When YIr (Pm-3m) is measured, the volume is 19.65 Å³/atom (diffraction). With DFT-r2SCAN, we obtain for YIr (P213) (no spin) a volume of 20.8 Å³/atom.
When NiSb (P63/mmc) at ambient pressure is measured, the volume is 17.22 Å³/atom (diffraction). Calculations on breithauptite (NiSb) (P = 10 GPa) with PET-OMat-S (machine-learned potential) yield a volume of 16.2 Å³/atom.
Calculations on cubic TaW₇ (Im3̄m, cubic) with GFN1-xTB (tight binding) yield a volume of 16.6 Å³/atom.
With DFT-r2SCAN, we obtain for rhombohedral La₂MgSnO₆ (R3̄, rhombohedral) a volume of 12.9 Å³/atom.
Experiment gives YTaO4 (P2/c) a volume of 12.22 Å³/atom (diffraction). With DFT (LDA), we obtain for M'-type YTaO₄ a volume of 11.8 Å³/atom.
Calculations on LaPdGe2 (Cmcm) with DFT-r2SCAN yield a volume of 21.2 Å³/atom.
With r2SCAN+U, we obtain for Li2CaCrO4 (I-42m) a volume of 10.8 Å³/atom.
In experiments on ZrN (Fm-3m), the volume is 11.99 Å³/atom (diffraction). Calculations on B1 ZrN with DFT-PBE yield a volume of 12.2 Å³/atom.
Calculations on hexagonal Li₂BeSi (P6₃/mmc, hexagonal) with DFT-PBE yield a volume of 13.8 Å³/atom.
Calculations on cubic AgSe₂ (Pa3̄, cubic) with DFT-r2SCAN yield a volume of 23.1 Å³/atom.
With PET-OMAD-S (machine-learned potential), we obtain for tetragonal IrPd (P4/mmm, tetragonal) a volume of 14.2 Å³/atom.
With DFT-r2SCAN, we obtain for orthorhombic LuMnAsSe (Pmmn, orthorhombic) a volume of 21.9 Å³/atom.
With r2SCAN+rVV10, we obtain for NaTh2As3 (Immm) a volume of 27.6 Å³/atom.
With DFT-r2SCAN, we obtain for cubic Na₂LiP (F4̄3m, cubic) a volume of 18.0 Å³/atom.
Calculations on tetragonal BaCa₂Sb₂ (I4/mmm, tetragonal) with HSEsol yield a volume of 36.0 Å³/atom.
Experimentally, unstrained CdSe (P63mc) has a volume of 28.05 Å³/atom (diffraction). Calculations on sphalerite-type CdSe ((111) plane strained biaxially by +2.4%) with PET-MAD-S 1.6+D3(BJ) (machine-learned potential) yield a volume of 29.1 Å³/atom.
Measurements on CuGaO2 (R-3m) find a volume of 11.32 Å³/atom (diffraction). With PBEsol+D3(BJ), we obtain for delafossite CuGaO₂ (R3̄m, rhombohedral) a volume of 11.0 Å³/atom.
With DFT-r2SCAN, we obtain for Mn3FeCo2As3 (Amm2) a volume of 13.2 Å³/atom.
Calculations on triclinic CsC₂N₃ (P1, triclinic) with r2SCAN+rVV10 yield a volume of 18.2 Å³/atom.
Calculations on SnCN2 (R-3m) with DFT-PBEsol yield a volume of 15.9 Å³/atom.
With DFT-r2SCAN, we obtain for hexagonal Mn₃Ge₂Sb (P6̄m2, hexagonal) a volume of 17.0 Å³/atom.
With DFT-r2SCAN, we obtain for hexagonal HoPd₂Pb (P6₃/mmc, hexagonal) a volume of 20.7 Å³/atom.
With DFT-r2SCAN, we obtain for monoclinic Fe₂Se₃ (Cc, monoclinic) a volume of 24.4 Å³/atom.
In the lab, CoSi2 (Fm-3m) at ambient pressure shows a volume of 12.87 Å³/atom (diffraction). Calculations on fluorite-type CoSi₂ (P = 4 GPa) with DFT-r2SCAN yield a volume of 12.3 Å³/atom.